tetragonal Ge1 Mg4 Mn4 Si3 (I4mm)
functional: DFT-r2SCAN
remark: not the ground state; doubtful: the cells may be in different spin or electronic states, so their differences needn't come from the stated change; without LO-TO splitting
highest-frequency Γ mode without LO–TO splitting: 356 cm-1

kesterite-type Cu2ZnSnS4, ε_biax = +1.2% in the (001) plane
functional: DFT-PBEsol
remark: without LO-TO splitting
highest-frequency Γ mode without LO–TO splitting: 334 cm-1
measured: unstrained Cu2ZnSnS4 (I-4): highest zone-centre phonon 352 cm⁻¹ (single crystal, polarised Raman scattering)

tetragonal K1 O4 Rb2 Tc1 (I-4), pressurized to 5 GPa
functional: DFT-r2SCAN
remark: without LO-TO splitting
highest-frequency Γ mode without LO–TO splitting: 827 cm-1

ZrSe5 (Cmcm)
functional: PET-OMAD-S+D3(BJ) (machine-learned potential)
remark: without LO-TO splitting
highest-frequency Γ mode without LO–TO splitting: 301 cm-1

tetragonal Mn1 Ni1 Sc2 (P4/mmm)
functional: DFT-PBEsol
remark: without LO-TO splitting
highest-frequency Γ mode without LO–TO splitting: 232 cm-1

tetragonal Cl1 Lu1 Te1 (P4/nmm)
functional: DFT-HSE06
remark: without LO-TO splitting
highest-frequency Γ mode without LO–TO splitting: 279 cm-1

orthorhombic Ca2 Mg1 Sb2 (Cmc21)
functional: r2SCAN+rVV10
remark: without LO-TO splitting
highest-frequency Γ mode without LO–TO splitting: 277 cm-1

Mg3Nb2O8 (R-3m)
functional: DFT-PBEsol
remark: without LO-TO splitting
highest-frequency Γ mode without LO–TO splitting: 850 cm-1

monoclinic Gd1 K1 O3 Pd1 (C2/m)
functional: DFT-r2SCAN
remark: without LO-TO splitting
highest-frequency Γ mode without LO–TO splitting: 685 cm-1

trigonal Cd2 O1 Se1 (P3m1), pressurized to 1 GPa
functional: DFT-HSE06
remark: without LO-TO splitting
highest-frequency Γ mode without LO–TO splitting: 421 cm-1

orthorhombic C1 N1 V1 W3 (Imm2), (010) biaxial strain, ε_∥ = +3%, ε_⊥ = 0
functional: DFT-r2SCAN
remark: without LO-TO splitting
highest-frequency Γ mode without LO–TO splitting: 668 cm-1

tetragonal Al1 Mg1 Pt2 (P4/mmm)
functional: PET-OMat-S (machine-learned potential)
remark: without LO-TO splitting
highest-frequency Γ mode without LO–TO splitting: 334 cm-1